Measured properties

## Gd (hcp, P63/mmc, 2 atoms per cell)
Experimental results
cell volume V: 66.12 Å³

## DyP (NaCl type, Fm-3m, 8 atoms per cell, 298 K)
Experimental results
cell volume V: 180.4 Å³

## Ba2ScSbO6 (Fm-3m, Z = 4, powder X-ray diffraction)
Experimental results
cell volume V: 551.4 Å³

## USn3 (Pm-3m, Z = 1, diffraction)
Experimental results
cell volume V: 99 Å³

## LaZnAsO (P4/nmm, 8 atoms per cell, single crystal, single-crystal X-ray diffraction)
Experimental results
cell volume V: 152.1 Å³

## TbH3O3 (P63/m, 14 atoms per cell, diffraction)
Experimental results
cell volume V: 124.1 Å³

## LaAlSi (body-centered tetragonal, LaPtGe-type, I41md, 12 atoms per cell, powder x-ray diffraction)
Experimental results
cell volume V: 272.1 Å³

## C20H17F5N2O2 (P1, Z = 1, 293 K, diffraction)
Experimental results
cell volume V: 484.9 Å³

## K3B6O10Cl (R3m, hexagonal axes, Z = 3, X-ray diffraction)
Experimental results
cell volume V: 774.8 Å³

## LaTe2 (Fe2As structure, P4/nmm, Z = 2)
Experimental results
cell volume V: 187.2 Å³

## LaRu3Si2 (P6/mmm, Z = 1, powder XRD at room temperature)
Experimental results
cell volume V: 99.27 Å³

## CaFeSeO (orthorhombic layered, corner-shared FeSe2O2 tetrahedra, Pnma, Z = 4, single crystal, 300 K, Pnma setting, single-crystal XRD)
Experimental results
cell volume V: 303 Å³